Crystal; Symmetry; System; Functional; Remark; Result; experiment
Cd4RbAs3; R-3m; -; r²SCAN+rVV10; -; "shear modulus 21.8 GPa; Young's modulus 55.6 GPa; Poisson ratio 0.28; density 5.91 g/cm³; hydrostatic bulk modulus 40.4 GPa; universal anisotropy index 0.38"; -
Au5Zr3; P4/mmm; -; r²SCAN; -; "interband ε2 (3 eV) 12; interband ε2 (5 eV) 12"; -
SeOF; P1; -; HSE06; -; computed band gap 3.30 eV; -
RhNi6V2; C2/m; -; r²SCAN; -; "interband ε2 (3 eV) 19; interband ε2 (5 eV) 6.5"; -
η-Ru2Zr4N; -; -; r²SCAN; -; volume 16.9 Å³/atom; -
BeRb2Se2; Ibam; -; r²SCAN+rVV10 shifted to the HSE06 gap; -; "onset of direct absorption at 1 per μm 3.82 eV; computed onset above band gap 0.34 eV; onset of direct absorption at 10 per μm 4.36 eV; direct absorption at 589 nm 0.00 per μm; efficiency of an ideal solar cell 0.5 μm thick by direct absorption 0.2 %"; -
Nd(NH2SO3)3·2H2O; P-1; (010) surface, ending in 3 H over NH2O, O, N, O, H, HSO, O, S, O and NHSO, from the bulk band edges; r²SCAN+rVV10; 4f levels left out; surface ionization energy 7.25 eV; -
Sc2O2Se; P63/mmc; -; r²SCAN; -; "mean phonon frequency (Sc) 260 cm-1; mean phonon frequency (O) 421 cm-1; mean phonon frequency (Se) 163 cm-1"; -
FrBeCl3; C2/m; -; r²SCAN+rVV10; -; "electron density of states mass 0.38 m_e; effective density of conduction states at 300 K 5.9e+18 per cm³; distance to the next conduction band 0.62 eV; hole mass 6.8 m_e; hole density of states mass 12 m_e; effective density of valence states at 300 K 1.1e+21 per cm³"; -
DyRh2Si2; I4/mmm; -; r²SCAN; -; "mean Bader charge (Dy) 1.68 e; mean Bader charge (Rh) -1.07 e; mean Bader charge (Si) 0.23 e"; -
WCaO4; I41/a; -; PBEsol; -; formation energy -2.70 eV/atom; formation enthalpy = -1645.2 kJ/mol (single crystal, 298 K)
Co5NiMgO12; P1; -; HSE06; -; computed band gap 2.51 eV; -
K2NdPmS4; P2/m; -; r²SCAN+rVV10; 4f levels left out; "energy above hull 0.0 meV/atom; density 3.78 g/cm³"; -
LuLiF4; P2/c; -; PBEsol; -; shortest distance from Lu to another atom 2.234 Å; -
C13H22N2O2; P-1; -; r²SCAN+rVV10 shifted to the HSE06 gap; -; "refractive index at long wavelengths 1.62; electronic permittivity 2.63; refractive index at 589 nm 1.64; birefringence at long wavelengths 0.098; birefringence at 589 nm 0.104; Abbe number 58"; -
AgNa5I6; C2/m; -; r²SCAN+rVV10; -; "nearest neighbours (Ag–I) 3.08 Å; nearest neighbours (Na–I) 3.16 Å"; -
C2/c Nb2O5(100) on F-43m SiC(110); -; -; r²SCAN+rVV10 with HSE06 band edges; -; "valence offset (film less substrate) -2.07 eV; conduction offset (film less substrate) -0.18 eV"; -
ZnTiY2As2O2; P-4m2; -; r²SCAN; -; "electrons per atom (filled shells, Y 4d) 1.4; band centre from the Fermi level (filled shells, Y 4d) -5.05 eV; electrons per atom (filled shells, Ti 3d) 3.0; band centre from the Fermi level (filled shells, Ti 3d) -2.17 eV; electrons per atom (filled shells, Zn 3d) 9.9; band centre from the Fermi level (filled shells, Zn 3d) -8.35 eV"; -
VNbB2; Amm2; -; r²SCAN; -; formation energy -0.83 eV/atom; -
B1 NaH; -; (0 0 1) slab, 14.3 Å thick film; PBEsol; -; computed smallest direct gap 3.886 eV; -
Ni(111) on top of TiO2(101) (rutile structure); -; -; r²SCAN+rVV10; -; spacing 1.65 Å; -
AlAg; P-3m1; 2 + 2 superlattice; r²SCAN; -; elastic Debye temperature 274.9 K; -
InTlRbCl3; C2/m; -; r²SCAN+rVV10; -; electron effective mass 1.40 m_e; -
SrAl2Se2S2; Cccm; -; r²SCAN+rVV10 shifted to the HSE06 gap; -; "refractive index at long wavelengths 2.18; electronic permittivity 4.73; refractive index at 589 nm 2.25; birefringence at long wavelengths 0.111; birefringence at 589 nm 0.127; Abbe number 23"; -
RuMg2H6; Fm-3m; pressurized to 3 GPa; HSE06+BSE; -; refractive index at 589 nm with excitons 2.418; -
AuPt4Sr2Ge3; P-4m2; -; r²SCAN; -; "unscreened plasma energy of free electrons 4.53 eV; least unscreened plasma energy over polarisations 3.21 eV; lowest plasmon 13.70 eV; plasmonic quality −ε1/ε2 at 633 nm 0.50; sunlight absorbed by an opaque piece 39 %; daylight through a 10 nm film 37 %"; -
CrZr2S4; C2/m; -; r²SCAN; -; "mean Bader charge (Cr) 1.19 e; mean Bader charge (Zr) 1.92 e; mean Bader charge (S) -1.26 e"; -
LaNiO3; I4/mcm; -; r²SCAN+U; -; volume 11.3 Å³/atom; LaNiO3 (R-3c): volume = 11.25 Å³/atom (diffraction)
TiSi2O6; Pbca; -; r²SCAN; -; "electrons per atom (filled shells, Ti 3d) 1.9; band centre from the valence band top (filled shells, Ti 3d) -3.15 eV; electrons per atom (filled shells, Si 3p) 0.9; band centre from the valence band top (filled shells, Si 3p) -4.30 eV; electrons per atom (filled shells, O 2p) 5.1; band centre from the valence band top (filled shells, O 2p) -2.50 eV"; -
Ba6Ag2N; P21/c; (010) surface, ending in Ba over Ba; r²SCAN; -; "mean surface energy 0.46 J/m²; mean tensile surface stress averaged over directions 0.3 N/m"; -
BiAgOSe; P4/nmm; biaxially strained by +3% in the (110) plane, cell otherwise fixed; r²SCAN; -; "energy relative to the unstrained cell 17.97 meV/atom; mean in-plane stress, positive in tension 4.653 GPa"; -
BaO2(001) covered by Sr2ZnN2(001); -; -; r²SCAN+rVV10; -; "work of separation 1.16 J/m²; shortest distance across 2.36 Å; interface dipole -1.01 eV"; -